Computed values

Task: estimate the r2SCAN+rVV10 result for Ba2BiAs2 in Immm.
Answer: bulk elastic modulus 45 GPa

Task: estimate the r2SCAN+rVV10 shifted to the HSE06 gap result for C17H10AgF5N4O2 in P-1.
Answer: n(589 nm) at 37° from c 1.57, index of refraction at 39° to the b-axis for a wavelength of 589 nm 1.97 and index of refraction at 36° to the a-axis for a wavelength of 589 nm 2.08

Q: What does r2SCAN give for Ca6S5Se in C2/m (-3% uniaxial strain along [100]) (remark: without LO-TO splitting)?
A: The highest-frequency Γ mode without LO–TO splitting is 281 cm^-1.

Task: estimate the r2SCAN result for Ag5ZnSn in P4/mmm.
Answer: real part of the dielectric function at 633 nm -16 and Im(ε) at 633 nm 6.4

Q: What does r2SCAN give for Cr2V2C3 in No. 12?
A: The V a-axis RMS displacement at 298 K is 0.052 Å, the root-mean-square displacement of vanadium atoms along b at 298 K is 0.053 Å, the r.m.s. amplitude of thermal vibration of V along the c-axis at T = 298 K is 0.057 Å, the Cr a-axis RMS displacement at 298 K is 0.066 Å, the root-mean-square displacement of chromium atoms along b at 298 K is 0.056 Å and the r.m.s. amplitude of thermal vibration of Cr along the c-axis at T = 298 K is 0.056 Å.

Q: What does r2SCAN give for IrCoSi in No. 129?
A: The DOS(EF) (with SOC) is 0.55 per eV per atom and the cohesive energy including spin-orbit coupling is 5.58 eV per atom.

Task: estimate the r2SCAN+rVV10 shifted to the HSE06 gap result for K3SbCl7 in No. 8.
Answer: theoretical E_onset − Eg 0.10 eV, direct absorption edge (α = 10 μm⁻¹) 0.97 eV, linear absorption coefficient (direct transitions, 589 nm) 1.4 per μm and ideal PCE at 0.5 μm absorber thickness (direct transitions only) 10.1 %

Q: What does HSE06 give for N-phase sodium niobate?
A: The theoretical minimum direct band gap is 4.30 eV and the theoretical band gap including spin-orbit coupling is 4.27 eV.
As measured, NaNbO3 (Pbcm) has a smallest direct gap of 4.45 eV (295 K, spectroscopic ellipsometry). As measured, NaNbO3 (perovskite, Pbcm) has a band gap of 3.3 eV.

Q: What does r2SCAN give for a crystalline Hf3AlC4/amorphous ZrO2 stack (remark: a learned potential made the glass; this method failed its lab check)?
A: The gate electrode EWF is 4.625 eV.

Task: estimate the r2SCAN result for HfZn2F8 in No. 12.
Answer: hole effective mass at 6 degrees from the direction perpendicular to the ab plane 1.8 mₑ and hole mass 6° off the a-axis 4.8 mₑ

Q: What does r2SCAN give for MgSb2O4 in No. 135?
A: The slope of the VB edge energy vs. temperature at T = 300 K in a fixed cell is 0.24 meV/K, the VBM ZPR (fixed lattice) is 164 meV and the phonon-induced shift of the valence band top at T = 300 K in a fixed cell is 208 meV.

Task: estimate the HSE06 result for Al incorporated on the Sn sublattice in SnS2 (tin disulfide) in No. 166 (Wyck. 6c, x/a = 0, y/b = 0, z/c = 0.44) (remark: further charges may be stable).
Answer: trap level Et − Ev (+/-) 0.63 eV and trap depth Ec − Et (+/-) 1.63 eV

Q: What does HSE06 + SOC give for the Hg0.1875Zn0.6875Cd0.125Te/InAs0.25P0.4375Sb0.3125 interface grown on CdSe0.75Te0.25(110)?
A: The Ev(first layer) - Ev(second layer) is -0.194 eV, the theoretical band gap Eg of the first layer is 1.31 eV and the theoretical band gap Eg of the second layer is 0.194 eV.

Q: What does r2SCAN give for Ga5InMg7 in No. 44?
A: The number of 4p electrons per gallium atom in filled states is 2.8 and the occupied Ga 4p band center relative to the Fermi level is -3.37 eV.

Task: estimate the r2SCAN+rVV10 result for Ag2BrClF in C2/m.
Answer: bare plasma frequency ωpl 1.31 eV, rms electron group velocity at EF 2.17 ×10⁵ m/s, resistivity–mean free path product (ρλ) 68.5 ×10⁻¹⁶ Ω m², ħω_p,min 0.68 eV, largest principal plasma frequency 1.90 eV and resistivity–mean free path product along the best axis 36.6 ×10⁻¹⁶ Ω m²

Q: What does r2SCAN+rVV10 give for the (100) surface of Ti2CrCoAs2 in P21/m?
A: The specific surface energy is 2.2 J m⁻².